Calculated properties

## orthorhombic AuAgLa (No. 62)
r2SCAN results
ρ_calc: 10.23 g/cc
crystal binding energy relative to isolated atoms: 4.03 eV atom⁻¹
density of states at the Fermi level: 0.799 per eV per atom

## InGaS3 (C2/m), -1% biaxial strain in the (100) plane
PBE results
strain energy Es: 0.863 meV atom⁻¹
mean in-plane normal stress in the tension-positive convention: -0.616 GPa

## monoclinic NaB2F7 (No. 5)
r2SCAN results
theoretical smallest valence-to-conduction band separation at the same k-point: 9.26 eV

## hexagonal ScRbBr3 (No. 194)
r²SCAN+rVV10 results
formation energy per atom: -1.88 eV atom⁻¹

## tetragonal MoSrS4 (No. 88)
r2SCAN results
formation energy per atom: -1.13 eV atom⁻¹

## NbBr4F (I-4)
vdW-DF-cx results
ρ_calc: 3.97 g/cc

## tetragonal titanium(II) telluride (No. 129)
PBEsol results
cell volume per atom: 21.4 Å3/atom
expt.: TiTe (P63/mmc): volume 20.34 Å³/atom (diffraction)

## tetragonal YLiCl4 (No. 125)
r²SCAN+D4 results
cell volume per atom: 22.1 Å3/atom

## Cs3VCr2F12 (Amm2)
PBE results
N(E) within ~0.4 eV of EF: 0.219 states/eV per atom
spin polarization near EF: 100 %
largest atomic spin magnetic moment: 2.765 μ_B

## orthorhombic POBrCl2 (No. 62)
r²SCAN+rVV10 results
ρ_calc: 2.68 g/cc
decomposition energy ΔEd (compound minus competing phases): 0 meV atom⁻¹
crystal binding energy relative to isolated atoms: 3.24 eV atom⁻¹

## tetragonal Cu2ZrSi2 (No. 139)
r2SCAN results
cell volume per atom: 14.2 Å3/atom

## tetragonal Nb2TaTi (No. 99)
r2SCAN results
lowest q = 0 optical phonon frequency ν_opt (minus sign if imaginary): 90.67 cm⁻¹

## orthorhombic Zn2AuPd2Sr (No. 65)
r2SCAN results
decomposition energy ΔEd (compound minus competing phases): 44 meV atom⁻¹
density of states at the Fermi level: 0.37 per eV per atom

## trigonal PdAg2Cl6 (No. 162)
HSE06 results
theoretical band gap: 1.00 eV

## orthorhombic NaBC3 (No. 65)
r2SCAN results
ρ_calc: 2.24 g/cc
decomposition energy ΔEd (compound minus competing phases): 35 meV atom⁻¹
crystal binding energy relative to isolated atoms: 6.13 eV atom⁻¹
density of states at the Fermi level: 0.01 per eV per atom

## monoclinic V2O3F4 (No. 15)
r²SCAN+U results
formation energy per atom: -2.61 eV atom⁻¹